Calculated properties

PtPoO4 (Pnna, orthorhombic) by r2SCAN+rVV10 -> calculated min. direct gap 0.64 eV
fluorite-type LaH2 (Fm-3m, cubic) by PBE+D3(BJ) -> elastic Debye temperature θ_D 339.5 K; vs experimental value: Debye temperature 243 K
PtGaSi (F-43m, cubic), wavelength: 633, thickness: 10 by PBEsol, for the best-conducting or the mean polarisation -> lowest plasmon energy ħω_p (highest-conductivity or averaged polarization) 17.80 eV
LiCo3O4 (C2/m, monoclinic) by r2SCAN+U -> average volume per atom 9.2 Å^3/atom
TiNbMoAl (F-43m) by PBEsol -> frequency of the lowest Γ-point optical mode (negative values denote imaginary frequencies) 167.8 cm⁻¹
PtSeI (P42/mmc, tetragonal) by r2SCAN+rVV10 -> mean absorption cross section per unit volume of a small sphere in water at wavelengths from 700 to 1350 nm 1.1 μm² per μm³, mean absorption cross section per unit volume of a small sphere in water at wavelengths from 400 to 700 nm 24.6 μm² per μm³
K2HgPb (Cmcm, orthorhombic) by HSE06 -> calculated min. direct gap 0.37 eV
AlBN2 (Pmm2, orthorhombic) by rev-vdW-DF2 -> average volume per atom 10.8 Å^3/atom
AcRu2 (P63/mmc) by PBE -> average volume per atom 20.2 Å^3/atom
MgSeO3 (R-3) by DD-RSH-CAM -> calculated DD-RSH-CAM band gap 7.63 eV
Pt (Fm-3m, cubic) by PET-OMAD-S (machine-learned potential) -> average volume per atom 15.0 Å^3/atom; vs experimental value: volume 15.08 Å³/atom (diffraction)
smirnite (Bi2O2(TeO3)) by r2SCAN+D4 -> wavenumber of the lowest optical phonon at the Γ point 31 cm⁻¹, highest Γ-point phonon frequency including LO–TO splitting 769 cm⁻¹, lowest principal static relative permittivity 16.62
LaFe4Sb12 (Im-3) by r2SCAN -> average volume per atom 22.7 Å^3/atom
LiCu3P8 (P-1) by HSE06 -> calculated band-gap energy 1.52 eV
Hg2As3Br (C2/c, monoclinic) by r2SCAN+rVV10 -> average volume per atom 25.4 Å^3/atom
inverse trirutile Cr2WO6 (P42/mnm, tetragonal) by PBEsol+DMFT at 600 K, paramagnetic -> largest DMFT instantaneous on-site magnetic moment (z component) 3.06 Bohr magnetons, largest long-lived local moment along one axis in paramagnetic DMFT 2.9 Bohr magnetons, calculated energy gap of the paramagnetic state from dynamical mean-field theory 1.5 eV